First-principles data

RhCa$_{2}$ [Fm-3m] / r2SCAN (remark: metallic, and in good metals electrons carry most of the heat) / K/μ: 2.81 / longitudinal elastic wave velocity (v$_{l}$): 4.12 km s⁻¹ / v$_{t}$: 2.02 km s⁻¹ / mean sound velocity v$_{m}$: 2.27 km s⁻¹ / Θ$_{D}$: 225 K / κ$_{ph}$,min: 0.50 W/(m K)
PdF$_{4}$ [Fdd2] / r2SCAN / K/μ: 1.86 / longitudinal elastic wave velocity (v$_{l}$): 3.75 km s⁻¹ / v$_{t}$: 2.10 km s⁻¹ / mean sound velocity v$_{m}$: 2.33 km s⁻¹ / Θ$_{D}$: 299 K / κ$_{ph}$,min: 0.82 W/(m K)
PtPdLa$_{2}$Si$_{4}$ [Amm2] / r2SCAN (remark: metallic, and in good metals electrons carry most of the heat) / K/μ: 1.95 / longitudinal elastic wave velocity (v$_{l}$): 5.21 km s⁻¹ / v$_{t}$: 2.87 km s⁻¹ / mean sound velocity v$_{m}$: 3.20 km s⁻¹ / Θ$_{D}$: 353 K / κ$_{ph}$,min: 0.84 W/(m K)
V2IrPd [P4/mmm] / r2SCAN (remark: metallic, and in good metals electrons carry most of the heat) / K/μ: 1.93 / longitudinal elastic wave velocity (v$_{l}$): 5.50 km s⁻¹ / v$_{t}$: 3.04 km s⁻¹ / mean sound velocity v$_{m}$: 3.39 km s⁻¹ / Θ$_{D}$: 419 K / κ$_{ph}$,min: 1.1 W/(m K)
SrCu(CO3)2 [P-1] / r2SCAN / K/μ: 2.35 / longitudinal elastic wave velocity (v$_{l}$): 5.04 km s⁻¹ / v$_{t}$: 2.63 km s⁻¹ / mean sound velocity v$_{m}$: 2.94 km s⁻¹ / Θ$_{D}$: 384 K / κ$_{ph}$,min: 1.1 W/(m K)
W$_{2}$VNbS$_{8}$ [Pmm2] / r2SCAN+rVV10 (remark: metallic, and in good metals electrons carry most of the heat) / K/μ: 1.62 / longitudinal elastic wave velocity (v$_{l}$): 4.21 km s⁻¹ / v$_{t}$: 2.45 km s⁻¹ / mean sound velocity v$_{m}$: 2.72 km s⁻¹ / Θ$_{D}$: 307 K / κ$_{ph}$,min: 0.73 W/(m K)
ZnAg$_{2}$BaF$_{8}$ [P-1] / r2SCAN / K/μ: 2.51 / longitudinal elastic wave velocity (v$_{l}$): 3.82 km s⁻¹ / v$_{t}$: 1.95 km s⁻¹ / mean sound velocity v$_{m}$: 2.18 km s⁻¹ / Θ$_{D}$: 262 K / κ$_{ph}$,min: 0.70 W/(m K)
Ga₂NiDy [Cmcm] / r2SCAN (remark: metallic, and in good metals electrons carry most of the heat) / K/μ: 1.86 / longitudinal elastic wave velocity (v$_{l}$): 4.48 km s⁻¹ / v$_{t}$: 2.51 km s⁻¹ / mean sound velocity v$_{m}$: 2.79 km s⁻¹ / Θ$_{D}$: 323 K / κ$_{ph}$,min: 0.80 W/(m K)
TiY$_{5}$P$_{6}$ [C2/m] / r2SCAN (remark: metallic, and in good metals electrons carry most of the heat) / K/μ: 1.42 / longitudinal elastic wave velocity (v$_{l}$): 6.52 km s⁻¹ / v$_{t}$: 3.93 km s⁻¹ / mean sound velocity v$_{m}$: 4.35 km s⁻¹ / Θ$_{D}$: 465 K / κ$_{ph}$,min: 1.0 W/(m K)
NiCo$_{3}$Hf$_{2}$ [R-3m] / r2SCAN (remark: metallic, and in good metals electrons carry most of the heat) / K/μ: 2.28 / longitudinal elastic wave velocity (v$_{l}$): 4.83 km s⁻¹ / v$_{t}$: 2.54 km s⁻¹ / mean sound velocity v$_{m}$: 2.84 km s⁻¹ / Θ$_{D}$: 354 K / κ$_{ph}$,min: 0.97 W/(m K)
Cu$_{2}$RhLa [Pmmn] / r2SCAN (remark: metallic, and in good metals electrons carry most of the heat) / K/μ: 3.39 / longitudinal elastic wave velocity (v$_{l}$): 3.91 km s⁻¹ / v$_{t}$: 1.80 km s⁻¹ / mean sound velocity v$_{m}$: 2.03 km s⁻¹ / Θ$_{D}$: 231 K / κ$_{ph}$,min: 0.61 W/(m K)
Au$_{5}$MgTe [P4/mmm] / r2SCAN (remark: metallic, and in good metals electrons carry most of the heat) / K/μ: 4.87 / longitudinal elastic wave velocity (v$_{l}$): 3.10 km s⁻¹ / v$_{t}$: 1.24 km s⁻¹ / mean sound velocity v$_{m}$: 1.41 km s⁻¹ / Θ$_{D}$: 155 K / κ$_{ph}$,min: 0.42 W/(m K)
BiGe$_{4}$Te$_{5}$ [Immm] / r2SCAN+rVV10 (remark: metallic, and in good metals electrons carry most of the heat) / K/μ: 3.44 / longitudinal elastic wave velocity (v$_{l}$): 3.23 km s⁻¹ / v$_{t}$: 1.48 km s⁻¹ / mean sound velocity v$_{m}$: 1.67 km s⁻¹ / Θ$_{D}$: 164 K / κ$_{ph}$,min: 0.38 W/(m K)
Ir$_{6}$Fe$_{5}$Cr [Immm] / r2SCAN (remark: metallic, and in good metals electrons carry most of the heat) / K/μ: 2.09 / longitudinal elastic wave velocity (v$_{l}$): 5.15 km s⁻¹ / v$_{t}$: 2.78 km s⁻¹ / mean sound velocity v$_{m}$: 3.11 km s⁻¹ / Θ$_{D}$: 389 K / κ$_{ph}$,min: 1.1 W/(m K)
PdCoSc$_{2}$ [P4/mmm] / r2SCAN (remark: metallic, and in good metals electrons carry most of the heat) / K/μ: 2.04 / longitudinal elastic wave velocity (v$_{l}$): 5.41 km s⁻¹ / v$_{t}$: 2.95 km s⁻¹ / mean sound velocity v$_{m}$: 3.29 km s⁻¹ / Θ$_{D}$: 383 K / κ$_{ph}$,min: 0.96 W/(m K)
Cu$_{6}$GeWS$_{8}$ [P6$_{3}$mc] / r2SCAN / K/μ: 2.32 / longitudinal elastic wave velocity (v$_{l}$): 4.61 km s⁻¹ / v$_{t}$: 2.41 km s⁻¹ / mean sound velocity v$_{m}$: 2.70 km s⁻¹ / Θ$_{D}$: 302 K / κ$_{ph}$,min: 0.74 W/(m K)
SnTi$_{2}$Sc [Cmcm] / r2SCAN (remark: metallic, and in good metals electrons carry most of the heat) / K/μ: 1.74 / longitudinal elastic wave velocity (v$_{l}$): 5.60 km s⁻¹ / v$_{t}$: 3.19 km s⁻¹ / mean sound velocity v$_{m}$: 3.55 km s⁻¹ / Θ$_{D}$: 386 K / κ$_{ph}$,min: 0.89 W/(m K)
MgBeS2 [P-4m2] / r2SCAN / K/μ: 2.20 / longitudinal elastic wave velocity (v$_{l}$): 7.40 km s⁻¹ / v$_{t}$: 3.93 km s⁻¹ / mean sound velocity v$_{m}$: 4.40 km s⁻¹ / Θ$_{D}$: 497 K / κ$_{ph}$,min: 1.2 W/(m K)
CoFe$_{4}$Zr$_{5}$ [P4/mmm] / r2SCAN (remark: metallic, and in good metals electrons carry most of the heat) / K/μ: 2.32 / longitudinal elastic wave velocity (v$_{l}$): 5.25 km s⁻¹ / v$_{t}$: 2.75 km s⁻¹ / mean sound velocity v$_{m}$: 3.08 km s⁻¹ / Θ$_{D}$: 362 K / κ$_{ph}$,min: 0.93 W/(m K)
Pt3IrO8 [P63mc] / r2SCAN / K/μ: 2.38 / longitudinal elastic wave velocity (v$_{l}$): 4.70 km s⁻¹ / v$_{t}$: 2.44 km s⁻¹ / mean sound velocity v$_{m}$: 2.73 km s⁻¹ / Θ$_{D}$: 356 K / κ$_{ph}$,min: 1.0 W/(m K)
MnV3O9 [C2/c] / r2SCAN+U / K/μ: 1.64 / longitudinal elastic wave velocity (v$_{l}$): 4.99 km s⁻¹ / v$_{t}$: 2.89 km s⁻¹ / mean sound velocity v$_{m}$: 3.21 km s⁻¹ / Θ$_{D}$: 387 K / κ$_{ph}$,min: 0.98 W/(m K)
Pd9Cu2Au [P4/mmm] / r2SCAN (remark: metallic, and in good metals electrons carry most of the heat) / K/μ: 3.56 / longitudinal elastic wave velocity (v$_{l}$): 4.48 km s⁻¹ / v$_{t}$: 2.02 km s⁻¹ / mean sound velocity v$_{m}$: 2.28 km s⁻¹ / Θ$_{D}$: 278 K / κ$_{ph}$,min: 0.79 W/(m K)
Ga$_{4}$CuPtSc$_{2}$ [Amm2] / r2SCAN (remark: metallic, and in good metals electrons carry most of the heat) / K/μ: 1.79 / longitudinal elastic wave velocity (v$_{l}$): 5.13 km s⁻¹ / v$_{t}$: 2.90 km s⁻¹ / mean sound velocity v$_{m}$: 3.23 km s⁻¹ / Θ$_{D}$: 379 K / κ$_{ph}$,min: 0.95 W/(m K)
layered monoclinic GeS$_{2}$ / r2SCAN+rVV10 / K/μ: 1.37 / longitudinal elastic wave velocity (v$_{l}$): 3.19 km s⁻¹ / v$_{t}$: 1.94 km s⁻¹ / mean sound velocity v$_{m}$: 2.15 km s⁻¹ / Θ$_{D}$: 216 K / κ$_{ph}$,min: 0.45 W/(m K) [experiment: GeS2 (amorphous): Debye temperature 170 K (low-temperature limit)]
Ca$_{2}$SrTe$_{3}$ [P-3m1] / r2SCAN+rVV10 / K/μ: 1.55 / longitudinal elastic wave velocity (v$_{l}$): 4.05 km s⁻¹ / v$_{t}$: 2.38 km s⁻¹ / mean sound velocity v$_{m}$: 2.64 km s⁻¹ / Θ$_{D}$: 244 K / κ$_{ph}$,min: 0.47 W/(m K)
CuPrSi [P6$_{3}$/mmc] / r2SCAN (remark: metallic, and in good metals electrons carry most of the heat) / K/μ: 1.80 / longitudinal elastic wave velocity (v$_{l}$): 5.09 km s⁻¹ / v$_{t}$: 2.87 km s⁻¹ / mean sound velocity v$_{m}$: 3.20 km s⁻¹ / Θ$_{D}$: 346 K / κ$_{ph}$,min: 0.80 W/(m K)
Zn$_{4}$Ag$_{8}$Y [I4/mmm] / r2SCAN (remark: metallic, and in good metals electrons carry most of the heat) / K/μ: 3.54 / longitudinal elastic wave velocity (v$_{l}$): 3.91 km s⁻¹ / v$_{t}$: 1.77 km s⁻¹ / mean sound velocity v$_{m}$: 1.99 km s⁻¹ / Θ$_{D}$: 230 K / κ$_{ph}$,min: 0.62 W/(m K)
ordered Sr$_{0.5}$Ca$_{0.5}$CuSi [P-3m1] / r2SCAN (remark: metallic, and in good metals electrons carry most of the heat) / K/μ: 2.09 / longitudinal elastic wave velocity (v$_{l}$): 5.19 km s⁻¹ / v$_{t}$: 2.81 km s⁻¹ / mean sound velocity v$_{m}$: 3.13 km s⁻¹ / Θ$_{D}$: 336 K / κ$_{ph}$,min: 0.78 W/(m K)
TiPbO$_{3}$ [C2/m] / r2SCAN+rVV10 / K/μ: 2.34 / longitudinal elastic wave velocity (v$_{l}$): 4.36 km s⁻¹ / v$_{t}$: 2.27 km s⁻¹ / mean sound velocity v$_{m}$: 2.54 km s⁻¹ / Θ$_{D}$: 317 K / κ$_{ph}$,min: 0.87 W/(m K) [experiment: TiPbO3 (P4mm): Debye temperature 337 K (polycrystal, calorimetric, specific heat)]
WN$_{2}$ [Fd-3m] / r2SCAN / K/μ: 4.65 / longitudinal elastic wave velocity (v$_{l}$): 6.07 km s⁻¹ / v$_{t}$: 2.48 km s⁻¹ / mean sound velocity v$_{m}$: 2.81 km s⁻¹ / Θ$_{D}$: 284 K / κ$_{ph}$,min: 0.71 W/(m K)
FeZnBa$_{2}$O$_{6}$ [Fm-3m] / r2SCAN+U (remark: metallic, and in good metals electrons carry most of the heat) / K/μ: 2.31 / longitudinal elastic wave velocity (v$_{l}$): 5.53 km s⁻¹ / v$_{t}$: 2.90 km s⁻¹ / mean sound velocity v$_{m}$: 3.24 km s⁻¹ / Θ$_{D}$: 414 K / κ$_{ph}$,min: 1.2 W/(m K)
BaLu2S4 [Pnma] / r2SCAN / K/μ: 1.76 / longitudinal elastic wave velocity (v$_{l}$): 4.50 km s⁻¹ / v$_{t}$: 2.56 km s⁻¹ / mean sound velocity v$_{m}$: 2.85 km s⁻¹ / Θ$_{D}$: 292 K / κ$_{ph}$,min: 0.63 W/(m K)